Computed values

According to DFT-HSE06, Sr$_2$CaSb$_2$ (strontium calcium antimonide) (space group P$\bar{3}$m1) has a calculated minimum direct band gap of 1.19 eV, a calculated band-gap energy (incl. SOC) of 0.86 eV and a calculated E$_g$^dir (with SOC) of 1.16 eV.
According to PET-OMat-S (machine-learned potential), SnHg$_2$SiP$_4$ (space group I$\bar{4}$) has a Hill-averaged shear modulus G$_H$ of 31.36 GPa, a polycrystalline Young's modulus (Hill) of 80.53 GPa, a C$_{11}$ of 91.15 GPa, a C$_{12}$ of 45.58 GPa, a C$_{13}$ of 49.91 GPa and a C$_{33}$ of 85.59 GPa.
According to r²SCAN+rVV10, amorphous Si₀.₈₆Zn₀.₁₄Ox (remark: a learned potential made the glass) has an average Z*(O) of -1.63 e, an average Z*(Si) of 3.22 e and an average Z*(Zn) of 1.86 e.
At the DFT-r2SCAN level, LaMnAuGe$_2$ (lanthanum manganese gold germanide) (space group I$\bar{4}$m2) shows a volume-normalised absorption cross-section of a small spherical particle in water over 400–700 nm of 12 μm²/μm³ and a volume-normalised absorption cross-section of a small spherical particle in water over 700–1350 nm of 5.8 μm²/μm³.
At the r²SCAN+U level, diuranium trioxide(0001) surface (space group P$\bar{3}$m1) (on: cation) shows an adsorption energy for CO bound to a cationic metal or metalloid centre of -0.59 eV.
According to DFT-r2SCAN, La2Ni4AuAs3 (space group P-4m2) has an EFG tensor eigenvalue V$_{zz}$ for La of 0.30 ×10²¹ V/m², a modulus of the lanthanum nuclear quadrupole coupling e²Qq/h of 1.48 MHz and a highest nuclear quadrupole resonance frequency of lanthanum of 0.315 MHz.
According to DFT (LDA), rock-salt lead(II) selenide ((110) in-plane biaxial strain of -2.4%) has a minimum optical phonon frequency ω$_{min}$ at the Γ point (imaginary modes negative) of 51.84 1/cm.
At the DFT-HSE06 level, a missing Sn atom in tetragonal rutile stannic oxide (remark: v_Sn(0) can rearrange into a lower defect; the host may rearrange around v_Sn(0); the host may rearrange around v_Sn(-1); v_Sn can rearrange into a lower defect) shows an acceptor ionization energy (0/-) of 1.92 eV and a (0/-) CTL below the CBM of 0.92 eV.
According to vdW-DF3-opt1, NbIr$_2$Al intermetallic (space group Fm$\bar{3}$m) has a minimum optical phonon frequency ω$_{min}$ at the Γ point (imaginary modes negative) of -110.3 1/cm.
According to DFT-r2SCAN, Sc2Rh4Ga3 (space group C2/m) has a CIELAB lightness L* of 75, a CIELAB a* of 2, a b* of 5 and a C* of 6.
According to r²SCAN+rVV10 with HSE06 band edges, a Te antisite on the In site in In$_2$Te$_2$Se (space group Cc) (4a site at x = 0.05, y = 0.26, z = 0.51, growth conditions giving the lowest defect formation energy) has a defect formation energy at mid-gap of 1.40 eV.
According to MACE-MPA-0 (machine-learned potential), Sr$_4$TiCoO$_8$ (strontium titanium cobalt oxide) (space group Cmmm) (remark: without LO-TO splitting) has a maximum zone-center phonon frequency (no LO-TO splitting) of 592 1/cm.
At the r²SCAN+rVV10 shifted to the HSE06 gap level, rubidium lead trichloride (space group R$\bar{3}$) shows a direct-transition absorption onset at α = 1 × 10⁴ cm⁻¹ of 5.00 eV, a calculated onset energy in excess of the band gap E$_g$ of 0.40 eV, a direct-transition absorption onset at α = 10 × 10⁴ cm⁻¹ of 5.32 eV, an optical absorption coefficient for vertical transitions at a wavelength of 589 nm of 0.00 per μm and an ideal solar cell efficiency for a 0.5 μm thick absorber with direct absorption only of 0.0 %.
According to HISS+SOC, the (110) surface of cubic Rb3Bi (space group Fm-3m) (12.6 Å film) (remark: doubtful: the gap is so narrow that the bands may be crossed or inverted) has a calculated lowest direct bandgap of 0.117 eV.
At the DFT-r2SCAN level, Pt$_8$Ga$_3$Ge (platinum gallium germanide) (space group Pm) shows a per-atom electron population of the occupied Pt(5d) states of 9.0, a platinum 5d band centre (filled states only, Fermi level at zero) of -3.49 eV, a per-atom electron population of the occupied Ga(4s) states of 1.1, a gallium 4s band centre (filled states only, Fermi level at zero) of -7.84 eV, a per-atom electron population of the occupied Ga(4p) states of 2.2 and a gallium 4p band centre (filled states only, Fermi level at zero) of -4.76 eV.
According to DFT (LDA), V$_5$Ni intermetallic (space group Cmmm) has a density of states N(E) averaged over approximately E$_F$ ± 0.2 eV of 1.167 states/eV per atom.
At the rVV10 level, Zn$_2$Pd$_2$La$_4$BC (space group I4/mmm) (uniaxial ε_[100] = +2.4%, ε$_⊥$ = 0) shows a density of states N(E) averaged over approximately E$_F$ ± 0.2 eV of 0.677 states/eV per atom.
At the a dielectric-dependent hybrid + SOC level, the strontium zirconate/Ca$_{0.5}$Pb$_{0.5}$HfO$_3$ heterojunction, pseudomorphic on SrZrO$_3$(001) shows a hole barrier from the first layer into the second layer of -1.380 eV, a calculated energy gap of the first layer of 5.925 eV and a calculated energy gap of the second layer of 4.421 eV.
According to DFT-r2SCAN, Ruddlesden-Popper barium orthostannate (space group I4/mmm) has a minimum optical phonon frequency ω$_{min}$ at the Γ point (imaginary modes negative) of 90.72 1/cm, an orientationally averaged electronic relative permittivity ε$_r$,∞ of 3.990, a direction-averaged n(0) of 1.998 and a double refraction (n$_e$ − n$_o$) of 0.027.
At the r²SCAN+U level, KCr$_3$O$_8$ (potassium chromium oxide) (space group C2/m) shows an atomic volume of 14.8 Å3/atom. When it is measured, the volume is 14.89 Å³/atom (diffraction).
At the DFT-r2SCAN level, Ga$_2$Sr$_3$O$_5$Cl$_2$ (space group P2$_1$2$_1$2$_1$) shows an E(VB) − E(VB−1) of 0.00 eV.
According to r²SCAN+rVV10, stannite-type CdCu$_2$GeTe$_4$ has a mean coefficient of linear thermal expansion at 1000 K of 9.9 ×10⁻⁶ K⁻¹ and a mean coefficient of linear thermal expansion at 1300 K of 10.0 ×10⁻⁶ K⁻¹.
At the r²SCAN+U and HSE06 level, MnGeTeO$_6$ (space group P312) shows a band center of the strongest IR absorption of 534 1/cm, an IR intensity of the most intense mode of 2068 km/mol, an infrared intensity sum of 5744 km/mol and a highest LO frequency of the IR-active modes of 746 1/cm.
At the Boltzmann equation in r²SCAN+rVV10 level, Zn$_7$CoTe$_8$ (zinc cobalt telluride) (space group F$\bar{4}$3m) (temperature: 300, grain: 50) shows a r2SCAN Boltzmann-equation mean phonon linewidth relative to frequency at room temperature of 0.95 %.
According to DFT-r2SCAN, Bi$_5$PS$_6$ (space group C2/m) has a density ρ of 6.84 g cm⁻³ and an atomization energy per atom of 2.97 eV/atom.
At the r²SCAN+U level, FeTiF$_6$ (iron titanium fluoride) (space group C2) shows an EFG tensor eigenvalue V$_{zz}$ for Ti of -0.84 ×10²¹ V/m², a η$_Q$(Ti) of 0.48, a modulus of the titanium nuclear quadrupole coupling e²Qq/h of 4.99 MHz and a highest nuclear quadrupole resonance frequency of titanium of 1.04 MHz.
According to rVV10, PtHf$_2$SSe$_5$ (space group P3m1) (4 GPa) has a calculated band gap of 0.00 eV.
At the DFT-r2SCAN level, SrGaF$_6$ (strontium gallium fluoride) (space group R$\bar{3}$m) shows a logarithmic volume derivative of the magnetic moment of 0.05 and a K of 71.8 GPa.
At the DFT-r2SCAN level, Ta$_2$VMn intermetallic (space group P4/mmm) shows an EFG tensor eigenvalue V$_{zz}$ for Ta of 7.54 ×10²¹ V/m², a η$_Q$(Ta) of 0.86, a modulus of the tantalum nuclear quadrupole coupling e²Qq/h of 578 MHz, a highest nuclear quadrupole resonance frequency of tantalum of 114 MHz, an EFG tensor eigenvalue V$_{zz}$ for V of -0.88 ×10²¹ V/m² and a η$_Q$(V) of 0.00.
According to DFT-r2SCAN, TiVGe (titanium vanadium germanide) (space group P$\bar{6}$2m) has a density ρ of 6.215 g cm⁻³, an average nearest-neighbour interatomic distance of 2.567 Å, an a-axis length of 6.863 Å, a cell length c of 3.369 Å and a closest interatomic contact involving vanadium of 2.475 Å.
At the r²SCAN+rVV10 with HSE06 band edges level, GeAsSe(001) on cubic hafnium oxide (110) shows a hole barrier from the film into the substrate of 0.229 eV and an electron barrier from the substrate into the film of -2.93 eV.
At the DFT-HSE06 level, a Fe substitutional on Al in O-La-Al glass (20 at.% La and 20 at.% Al, balance O) (remark: this method missed its lab check; a learned potential made the glass) shows a σ[ε$_{vert}$(+1→0) − E$_{VBM}$] over sites of 0.33 eV, a σ[ε$_{vert}$(0→-1) − E$_{VBM}$] over sites of 0.35 eV, a σ[ε$_{vert}$(-1→0) − E$_{VBM}$] over sites of 0.19 eV and a σ[ε$_{vert}$(-2→-1) − E$_{VBM}$] over sites of 0.21 eV.